DFT results

Compound; Space group; System; Method; Remark; Result; lab value
CuZn2AsO6; C2/c, #15; -; r2SCAN+SOC; -; "valence spin splitting 0.00 meV; valence spin splitting coefficient α 0.00 eV Å; conduction spin splitting 0.00 meV; conduction spin splitting coefficient α 0.00 eV Å"; -
Mn3WO6; R-3, #148; temperature: 300, grain: 20, mass of: W, mass: 127.6; Boltzmann equation in r2SCAN, with W's mass set to 127.6; without scattering by spins; "mean lattice thermal conductivity at 300 K by the Boltzmann equation in r2SCAN, with one element's mass changed 1.88 W/(m K); lattice thermal conductivity in its best direction at 300 K by the Boltzmann equation in r2SCAN, with one element's mass changed 2.00 W/(m K); lattice thermal conductivity in its worst direction at 300 K by the Boltzmann equation in r2SCAN, with one element's mass changed 1.62 W/(m K); ratio of the best direction's lattice thermal conductivity to the worst's at 300 K by the Boltzmann equation in r2SCAN, with one element's mass changed 1.23; mean lattice thermal conductivity with one isotope of each element at 300 K by the Boltzmann equation in r2SCAN, with one element's mass changed 1.88 W/(m K); lattice thermal conductivity along a at 300 K by the Boltzmann equation in r2SCAN, with one element's mass changed 2.00 W/(m K)"; -
Sr2InMoO6; P21/c; -; r2SCAN+U; -; magnetisation 0.088 T; -
Ba2AgZn3; Cm, #8; -; DFT-r2SCAN; -; "elastic constant (C11) 47.0 GPa; elastic constant (C12) 26.6 GPa; elastic constant (C13) 21.8 GPa; elastic constant (C22) 49.1 GPa; elastic constant (C23) 27.4 GPa; elastic constant (C33) 46.9 GPa"; -
CsRb2LuI6; R3, #146; -; r2SCAN+D3(BJ); doubtful: it includes the strain energy of another functional's geometry; formation energy -1.87 eV per atom; -
GeTiO3; Pm-3m, #221; -; QSGW; -; "onset of strong absorption (10 per μm) 4.070 eV; reflectance at 589 nm 23.42 %; refractive index at 589 nm 2.876; extinction coefficient at 589 nm 0.000; refractive index at 193 nm 2.397; extinction coefficient at 193 nm 2.439"; -
CaAgCl3; C2/m, #12; -; r2SCAN+rVV10; -; "energy above hull 35 meV/atom; cohesive energy 3.78 eV/atom; density 3.27 g/cm³"; -
Y4MgS5; I4/m, #87; -; DFT-r2SCAN; -; "field gradient Vzz (Y) 1.49 ×10²¹ V/m²; field gradient's asymmetry (Y) 0.30; field gradient Vzz (Mg) 0.74 ×10²¹ V/m²; field gradient's asymmetry (Mg) 0.00; quadrupole coupling size (Mg) 3.55 MHz; highest NQR line (Mg) 1.07 MHz"; -
ErTmO2Se; P2_1/m, #11; -; DFT-r2SCAN; -; "hole mass (along b) 0.31 m_e; hole mass (at 6° from the normal to the ab plane) 3.3 m_e; hole mass (at 6° from a) 7.0 m_e"; -
Li7B18Cl; Amm2, #38; -; DFT-r2SCAN; -; "energy above hull 0.0 meV/atom; cohesive energy 5.18 eV/atom; density 1.88 g/cm³"; -
alpha-SnS; -; 300 K; r2SCAN+rVV10; -; "median speed (heat carriers along the best direction) 1.5 km/s; median lifetime (heat carriers along the best direction) 7.7 ps"; -
ZrP2O7; P2_1/c, #14; -; DFT-r2SCAN; -; "mean Bader charge (Zr) 2.85 e; mean Bader charge (P) 3.92 e; mean Bader charge (O) -1.53 e"; -
Ta2VN5; C2/m, #12; -; DFT-r2SCAN; -; "density 8.19 g/cm³; energy above competing phases 133 meV/atom; cohesive energy 6.62 eV/atom"; -
CaAgBi; P6_3/mmc, #194; hole carriers; r2SCAN+SOC; The undoped crystal's own electrons and holes change the coefficient by 10 μV/K or more up to 10²⁰ per cm³ at 300 K, up to 10²⁰ at 600 K and up to 10²⁰ at 900 K, and the second set's often at heavier doping and lower temperature too. Those values, of which some even have their sign reversed, hang on the overlap, and on giving electrons and holes the same relaxation time. r2SCAN can close a real gap. HSE06 gives these bands no gap; "Seebeck coefficient at 600 K (doping 1e+18 per cm³) -60 μV/K; Seebeck coefficient at 600 K (doping 1e+19 per cm³) -59 μV/K; Seebeck coefficient at 600 K (doping 1e+20 per cm³) -48 μV/K; Seebeck coefficient at 600 K (doping 1e+21 per cm³) 28 μV/K"; -
BaBi2O4; R-3m, #166; -; SevenNet-0+D3(BJ) (machine-learned potential); -; "shear modulus (Hill average) 5.70 GPa; Young's modulus (Hill average) 16.43 GPa; elastic constant C11 94.82 GPa; elastic constant C12 79.90 GPa; elastic constant C13 17.66 GPa; elastic constant C33 52.64 GPa"; -
stannite Ag2CdGeSe4; -; -; HSE06+SOC; -; "undoped conductivity over relaxation time (600 K) 0.0011 ×10¹⁸ per Ω m s; undoped conductivity over relaxation time (900 K) 0.034 ×10¹⁸ per Ω m s"; -
Ba2ZnN2; I4/mmm, #139; O_N defect, growth conditions most conducive to defect formation; r2SCAN with HSE06 band edges; further charges may be stable; formation energy with Fermi level at valence band top (charge 0) 0.97 eV; -
vacancy-ordered double perovskite Cs2PtI6; -; 300 K; r2SCAN+rVV10; -; "frequency below which heat is carried in 100 nm grains (50%) 21 cm-1; frequency below which heat is carried in 100 nm grains (90%) 54 cm-1"; -
Ca2LaAgF8; I4/mmm, #139; -; DFT-HSE06; -; calculated band gap 5.52 eV; -
half-Heusler TiCoAs; -; -; DFT-r2SCAN; signs depend on the cell's orientation; Pockels coefficient (r41) -1.13 pm/V; -
Li2RuO3; Immm, #71; -; DFT (LDA); -; calculated band gap 0.00 eV; Li2RuO3 (monoclinic dimerized honeycomb (valence bond crystal), P21/m): band gap 0.11 eV (single crystal, 300 K, infrared reflectance with Tauc-Lorentz fit)
Ge3PbC4; Pm, #6; -; DFT-HSE06; -; lowest optical phonon at the zone centre (negative if imaginary) 20.96 cm⁻¹; -
Nb2O2(SO4)3; Pna21; Mo on Nb's site, site 4a at 0.06 0.12 0; r2SCAN with HSE06 band edges; Its formation energy is below zero at every Fermi level, so either the crystal takes up this defect in bulk, or a competing phase that would limit it isn't listed; "unpaired electrons (charge +1) 0.00; unpaired electrons (charge 0) 1"; -
CeTeCl; P4/nmm; at 300 K; r2SCAN+rVV10; -; "lattice thermal conductivity (a) 4.3 W/(m K); lattice thermal conductivity (b) 4.3 W/(m K); lattice thermal conductivity (c) 3.2 W/(m K)"; -